Calculated properties

At the DFT-HSE06 level, Pb$_3$SnS$_4$ (R$\bar{3}$m) (keeping the Pb$_3$SnSe$_4$ lattice) shows a computed minimum direct band gap of 0.935 eV.

At the DFT-PBEsol level, TeO$_2$ (Fdd2) (+3% biaxial (001) strain at constant perpendicular cell length) shows a computed minimum direct band gap of 3.568 eV. Measurements on unstrained TeO2 (alpha-TeO2 (paratellurite), P41212) find a smallest direct gap of 3.79 eV (powder, diffuse reflectance spectroscopy).

At the DFT-HSE06 level, PbGeAl2F10 (C2) (on the lattice of PbGeGa2F10) shows a computed minimum direct band gap of 6.449 eV.

According to SCAN0, LiNbTe$_2$ (P6$_3$/mmc) has a computed minimum direct band gap of 2.048 eV.

According to rev-vdW-DF2, Li2CaBr4 (C2/m) has a computed minimum direct band gap of 4.505 eV.

According to DSH, NaAgF$_6$ (R$\bar{3}$m) (under an applied pressure of 1.5 GPa) has a computed minimum direct band gap of 5.254 eV.

At the DFT-PBEsol level, a (110) film of Cs$_2$Ga$_2$As$_2$O (about 8 Å thick, orientation given in the ordered crystal's axes, with rubidium in place of the outermost cesium) shows a computed minimum direct band gap of 1.286 eV.

At the DD-RSH-CAM level, In2S3 (R-3c) shows a computed minimum direct band gap of 1.686 eV. Experiment gives In2S3 (β, tetragonal, spinel type, I41/amd) a smallest direct gap of 2.03 eV.